Simulation summary

## Nb3CAs (space group Cmcm)
PET-MAD-S 1.6 (machine-learned potential) results
formation energy: -0.71 eV/atom

## 1T-ZrS2 (space group P-3m1)
HSE06 + SOC results
undoped carriers of each sign (900 K): 9.6e+15 per cm³

## a-In–Zn–O (38.1 at.% In, 2.4 at.% Zn and 59.5 at.% O)
r2SCAN+rVV10 results
remark: a learned potential made the glass
density: 6.791 g/cm³
Young's modulus: 108.893 GPa
mean coordination of the cations: 5.490
mean bond length: 2.152 Å
formation energy: -1.756 eV/atom

## La2ScRh4As3 (space group P-4m2)
r2SCAN results
states at the Fermi level: 0.60 per eV per atom

## 2H-WS2 (space group P63/mmc), interstitial W
r2SCAN+rVV10 with HSE06 band edges results
remark: further charges may be stable
unpaired electrons (charge +2): 0.00
unpaired electrons (charge +1): 1
unpaired electrons (charge 0): 0.00

## ScZr2Ag (space group Pmma)
r2SCAN results
unscreened plasma energy of free electrons: 2.97 eV
least unscreened plasma energy over polarisations: 2.46 eV
lowest plasmon: 13.82 eV
plasmonic quality −ε1/ε2 at 633 nm: 0.12
sunlight absorbed by an opaque piece: 39 %
daylight through a 10 nm film: 21 %

## C12H18N8O2 (space group P-1)
r2SCAN + SOC results
valence spin splitting: 0.00 meV
valence spin splitting coefficient α: 0.00 eV Å
conduction spin splitting: 0.00 meV
conduction spin splitting coefficient α: 0.00 eV Å

## TiPt6Sn (space group P4/mmm)
r2SCAN results
remark: metallic, and in good metals electrons carry most of the heat
bulk over shear modulus: 2.96
longitudinal sound speed: 4.38 km/s
transverse sound speed: 2.11 km/s
mean sound speed: 2.38 km/s
Debye temperature: 283 K
minimum lattice thermal conductivity: 0.76 W/(m K)

## Ba3Ge2B6O16 (space group P-1), evaluated at temperature T = 300 K
r2SCAN results
lattice thermal conductivity: 1.9 W/(m K)
isotopically pure lattice thermal conductivity: 1.9 W/(m K)
lattice thermal conductivity in 100 nm grains: 1.6 W/(m K)
lattice thermal diffusivity: 0.89 mm²/s
isochoric heat capacity: 2.13 MJ/(m³ K)
heat capacity weighted anharmonic linewidth percent of frequency: 2.7

## VF5 (space group Pnma)
r2SCAN+rVV10 shifted to the HSE06 gap results
onset of direct absorption at 1 per μm: 4.88 eV
calculated onset above band gap: 0.10 eV
onset of direct absorption at 10 per μm: 5.39 eV
direct absorption at 589 nm: 0.00 per μm
efficiency of an ideal solar cell 0.5 μm thick by direct absorption: 0.0 %

## ordered Ti2Al0.5Ga0.5C (space group P-6m2)
PBEsol results
volume: 13.5 Å³/atom

## BaAlSnH (space group P3m1)
mTASK results
hole mass (harmonic mean over directions): 0.191 m_e

## Sr2ZnH6 (space group P-3m1)
M06-SX results
calculated smallest direct gap: 3.169 eV
hole mass (harmonic mean over directions): 0.410 m_e

## a-Nb–Bi–O (22.6 at.% Nb, 8.4 at.% Bi and 69 at.% O)
r2SCAN+rVV10 results
remark: a learned potential made the glass; this method failed its lab check; its conductivities tend to be low
Allen-Feldman thermal conductivity at 300 K: 0.657 W/(m K)
thermal diffusivity at 300 K: 0.318 mm²/s

## B1 CsH
r2SCAN+rVV10, Reuss's bound at 300 K results
bulk modulus: 9 GPa
observed: bulk modulus = 8 GPa (powder, high-pressure X-ray diffraction)

## Ra2ScO3F (space group I4mm), evaluated at temperature T = 600 K
r2SCAN results
cubic forces at classical thermal displacements percent of harmonic: 21
four phonon percent of heat carrying phonons scattering: 16
tunnelling percent of conductivity: 15

## Ca2Pd3Ga4Sn (space group P-4m2)
r2SCAN results
plasma frequency: 5.20 eV
rms Fermi velocity: 6.99 ×10⁵ m/s
resistivity times mean free path: 12.9 ×10⁻¹⁶ Ω m²
lowest plasma frequency: 3.06 eV
highest plasma frequency: 5.99 eV
resistivity times mean free path along best axis: 9.66 ×10⁻¹⁶ Ω m²

## Ca2CoFe2N3 (space group C2/c), compare: mixture
BEEF-vdW results
formation energy in BEEF-vdW: -0.496 eV per atom
spread of the formation energy over BEEF-vdW's ensemble: 0.201 eV per atom
spread of the energy above the mixture of its competing phases: 30 meV per atom
share of the ensemble in which it lies below the mixture of its competing phases: 60 %

## ZrFeNi3Pd (space group R3m)
r2SCAN results
volume: 13.6 Å³/atom

## CrF5 (space group Pbcm)
r2SCAN+U+rVV10 results
distance to the next valence band of its spin: 0.00 eV

## RuCoGaSi (space group F-43m), neutral Ga-on-Co antisite defect, 32-atom cell, μ_i = μ_i(pure element)
r2SCAN results
formation energy: 3.08 eV

## ZnTiN2 (space group I-42d), +2.25% shear, axes [001] and [100]
optB88-vdW results
calculated smallest direct gap: 2.543 eV

## ordered Hg0.5Cd0.5Te (space group P3m1), N replacing Te, on the 1a site, fractional coordinates 0, 0, 0.37
r2SCAN+rVV10 with HSE06 band edges results
transition level above valence band (0/-1): 0.04 eV
transition level below conduction band (0/-1): 0.57 eV

## K2IrH6 (space group Fm-3m)
r2SCAN results
nearest neighbours (Ir–H): 1.68 Å
nearest neighbours (K–H): 2.92 Å

## CdZnTe2 (112) [P-4m2] [zincblende (110)]/indium arsenide (110) [F-43m] heterojunction, coincidence cell 2
HSE06 results
remark: not checked against measurements
valence offset (film less substrate): -0.09 eV
conduction offset (film less substrate): 1.15 eV

## olivine MgMnGeO4
r2SCAN+U and HSE06 results
electronic permittivity: 3.21
ionic permittivity: 5.37
refractive index: 1.79
birefringence: 0.036
reflectance below the gap: 0.081
electronic polarisability: 8.25 Å³ per formula unit

## 1T-LiTiS2 (space group P-3m1)
r2SCAN results
net magnetic moment: 0.22 μB/atom

## Sc3BSe6 (space group C2/m)
r2SCAN+rVV10 results
formation energy: -1.38 eV/atom

## Li4P2S6 (space group P-3m1)
r2SCAN results
mean on site force constant (Li): 26 N/m
mean on site force constant (P): 379 N/m
mean on site force constant (S): 145 N/m

## YVO4 (space group I41/amd), V vacancy, in the growth that favours it most
r2SCAN with HSE06 band edges results
remark: further charges may be stable
formation energy with Fermi level at valence band top (charge +3): 1.48 eV
formation energy with Fermi level at valence band top (charge +2): 1.56 eV
formation energy with Fermi level at valence band top (charge +1): 3.32 eV
formation energy with Fermi level at valence band top (charge 0): 6.30 eV
formation energy with Fermi level at valence band top (charge -1): 9.20 eV
formation energy with Fermi level at valence band top (charge -2): 13.10 eV

## Cs3Bi (space group Fm-3m)
HSE06 + SOC results
undoped conductivity over relaxation time (300 K): 5.9e-05 ×10¹⁸ per Ω m s
undoped conductivity over relaxation time (600 K): 0.029 ×10¹⁸ per Ω m s
undoped conductivity over relaxation time (900 K): 0.29 ×10¹⁸ per Ω m s

## Mn2NbGa (space group P4/mmm)
r2SCAN results
magnetisation: 0.92 T
spin polarisation at Fermi level: 11 %